Lattice constant a: theory against experiment

LiMgPdSn (F-43m): lab: 6.42 Å (diffraction) | calculated: r2SCAN 6.456 Å; PBEsol 6.427 Å
double perovskite Ba2ScSbO6: lab: 8.2 Å (powder X-ray diffraction) | calculated: PBE 8.29 Å; HSE06 8.2 Å; r2SCAN 8.221 Å
PrRu4As12 (Im-3): lab: 8.496 Å (X-ray diffraction) | calculated: PBEsol 8.48 Å
Zr4Ru2N (Fd-3m): lab: 12.3 Å (eta (filled Ti2Ni type)) | calculated: r2SCAN 12.37 Å; PBEsol 12.26 Å
Na2S (Fm-3m): lab: 6.526 Å (antifluorite); 6.547 Å (diffraction); 6.53 Å (fluorite, X-ray diffraction) | calculated: LDA 6.386 Å
Li4NpO5 (I4/m): lab: 6.698 Å (298 K, powder X-ray diffraction); 6.7 Å (298 K, powder neutron diffraction) | calculated: PBEsol 6.648 Å
SiB6 (Pm-3m): lab: 4.13 Å (diffraction) | calculated: r2SCAN 4.13 Å; PBEsol 4.112 Å; LDA 4.082 Å; optB88-vdW 4.139 Å; PBE 4.133 Å; RPBE 4.157 Å; LAK 4.148 Å; r2SCAN0 4.112 Å
CaFe4Al8 (I4/mmm): lab: 8.777 Å (single crystal, 295 K, single-crystal XRD); 8.85 Å (ThMn12 type, X-ray diffraction) | calculated: r2SCAN 8.757 Å